First-principles data

[DD-r2SCANH with spin-orbit coupling] C₄O₄RbTl in C2/m, #12: computed band gap Eg = 4.19 eV
[HSE06@PBE] CdI2-type hafnium(IV) selenide: computed band gap Eg = 1.03 eV [measured: band gap = 1.0 eV (295 K, scanning tunnelling spectroscopy)]
[LDA (VWN)] A15 CoV₃: computed band gap Eg = 0.00 eV
[HSE06] Ba2HfSnO6 in P4/mmm: computed band gap Eg = 5.17 eV